r2SCAN with HSE06 band edges run on Yb/GaP(110) interface (remark: this method failed a lab check: a barrier's change between two contacts on one III–V crystal; this method failed a lab check: a barrier's change between two nitrides or other such compounds on Si or Ge) finished: electron Schottky barrier = 1.07 eV, hole Schottky barrier = 1.17 eV
a learned potential, quasi-harmonic to first order, on a structure that the potential relaxed and DFT didn't run on Hf2ZrO6 (P42/mnm) finished: axial thermal expansivity (1/c)(dc/dT) at 300 K from an ML potential = 4.9 ppm/°C
CAM-B3LYP run on luzonite-type InGa3N4, +2% uniaxial strain along [110], other dimensions held finished: computed band-gap energy = 4.86 eV; vs measured: In0.25Ga0.75N (alloy, wurtzite, P63mc): band gap 2.71 eV (film, spectroscopic ellipsometry)
r2SCAN run on CsRbNbF6 (#163) finished: occupation n_2p per F atom = 5.6, occupied F 2p band center relative to the valence band maximum = -6.36 eV
r2SCAN run on SrIrIn4 (#51), (100) surface, terminated by a half layer of In over In and SrIrIn finished: surface energy γ = 1.01 J m⁻²
PBEsol run on Ti2InN, (11-20) film, about 9 Å thick (on the ordered crystal's own axes), with Sc for the outermost In finished: magnetic moment per atom = 0.19 Bohr magnetons per atom
r2SCAN run on kotulskite (palladium monotelluride) finished: mean Bader atomic volume of palladium = 17.8 Å³, mean Bader atomic volume of tellurium = 25.7 Å³
HISS run on NaBiS2 (sodium bismuth disulfide) (#166) finished: computed smallest valence-to-conduction band gap at the same k-point = 2.682 eV; vs measured: NaBiS2 (alloy, Fm-3m): band gap 1.4 eV (nanostructure, optical absorption)
r2SCAN run on BaTi8NbGa26AlO5 (#107) finished: formation energy ΔE_cp relative to the most competing phases = 98 meV per atom, Fermi-level density of states = 0.27 per eV per atom
r2SCAN run on Rh3CuAl4 (P4/mmm) finished: bulk modulus B_0 = 192 GPa
r2SCAN run on Ni4PtGa (#74) finished: nearest-neighbour Ni–Ga distance = 2.35 angstrom, nearest-neighbour Ni–Ni distance = 2.46 angstrom, nearest-neighbour Ni–Pt distance = 2.54 angstrom
HSE06 with spin–orbit coupling run on BiInSe3 (#36), electrons finished: maximum power factor per unit relaxation time (PF/τ) at 300 K = 5.0 ×10¹⁰ W/(m K² s), maximum power factor per unit relaxation time (PF/τ) at 600 K = 18 ×10¹⁰ W/(m K² s), maximum power factor per unit relaxation time (PF/τ) at 900 K = 35 ×10¹⁰ W/(m K² s)
r2SCAN+rVV10 with HSE06 band edges run on RbBr(110)/Dy2O2Te(103) heterojunction (remark: 4f levels left out) finished: ΔE_v (RbBr relative to Dy2O2Te) = -2.77 eV, ΔE_c (RbBr relative to Dy2O2Te) = 0.93 eV
HLE16 run on CsNaTeBr4Cl2 (#5) (remark: doubtful) finished: average electron effective mass = 4.34 m0
PBEsol run on PdSn2 (#225) finished: c44 = 20.96 GPa, isotropic Poisson ratio (VRH) = 0.388, longitudinal acoustic velocity (polycrystalline average) = 3.800 km s⁻¹, transverse wave speed c_T in a polycrystalline solid = 1.628 km s⁻¹, θ_D from the mean sound velocity = 194.7 K; vs measured: PdSn2 (tetragonal, I41/acd): Debye temperature 172.2 K (calorimetric, low-temperature heat capacity)
r2SCAN run on ZnMn2Te4 (#227) finished: shear modulus = 16 GPa, modulus of elasticity = 43 GPa